With r2SCAN+rVV10, we obtain for LiTlBa2Mg4W2O8(PO4)4 [C2] an energy above competing phases of 50 meV/atom.

With r2SCAN meta-GGA, we obtain for Fe2ZrGa [Pmma] a volume of 15.2 Å³/atom.

With r2SCAN with HSE06 band edges, we obtain for antisite Na on the Ag sublattice in Na3AgO2 [Ibam] (in the growth that favours it most) a formation energy with Fermi level at valence band top (charge 0) of 0.31 eV.

With r2SCAN meta-GGA, we obtain for Ca2LaInS4 [P2/m] a volume of 25.6 Å³/atom.

Calculations on GaIrS3 [P21/m] (at 300 K) with r2SCAN+rVV10 yield a lattice thermal conductivity (a) of 13 W/(m K), a lattice thermal conductivity (b) of 34 W/(m K) and a lattice thermal conductivity (c) of 2.1 W/(m K).

When Fe3O3(PO4) (R3m) is measured, the ordered moment is 4.14 μB (for Fe, at 4.5 K, by neutron diffraction, on a powder). With r2SCAN+U, we obtain for grattarolaite (Fe3O3(PO4)) a largest spin moment within a sphere of 3.85 μB.

With r2SCAN+U, we obtain for BaCa2CuF8 [P-1] a largest spin moment within a sphere of 0.78 μB.

With r2SCAN meta-GGA, we obtain for RuRh5B4 [C2/m] a states at the Fermi level of 0.57 per eV per atom.

With r2SCAN meta-GGA, we obtain for MnNi3Cu [C2] a plasma frequency of 4.86 eV, a rms Fermi velocity of 3.45 ×10⁵ m/s, a resistivity times mean free path of 11.5 ×10⁻¹⁶ Ω m², a lowest plasma frequency of 4.50 eV, a highest plasma frequency of 5.04 eV and a resistivity times mean free path along best axis of 10.4 ×10⁻¹⁶ Ω m².

Calculations on trithorium tetraphosphide [I-43d] (temperature: 600, bands: hse06, carriers: electrons, doping: 19) with r2SCAN's bands fitted to HSE06's (with spin-orbit coupling) yield a band gap of the bands used, in HSE06 with spin-orbit coupling of 0.51 eV.

With DFT (PBEsol), we obtain for Pt2LiB [P-3m1] a density of 12.72 g/cm³, a mean distance to the nearest neighbour of 2.297 Å, a lattice constant a of 3.007 Å, a lattice constant c of 6.798 Å and a mean distance from the Li site to its 6 nearest neighbours of 2.758 Å.

Calculations on RbScO2 (10-11) [R-3m] (terminated by a half-occupied layer of Rb, with O beneath, from the bulk band edges) with r2SCAN meta-GGA yield a surface electron affinity of -1.44 eV.

Calculations on neutral antisite Pt on the Ga sublattice in CaPtGa [P-6m2] (36-atom cell) with HSE06 hybrid DFT yield a density of states within about 0.4 eV of the Fermi level of 0.434 states/eV per atom.

With r2SCAN meta-GGA, we obtain for BaSrIr2 [Amm2] a bulk modulus of 57 GPa.

Calculations on disodium hexachloropalladate [R-3] with r2SCAN+rVV10 yield an electron mass (in the ab plane) of 2.7 m_e and an electron mass (along c) of 1.5 m_e.

With r2SCAN meta-GGA, we obtain for MnTi4Se8 [F-43m] a magnetisation of 0.28 T and a spin polarisation at Fermi level of 97 %.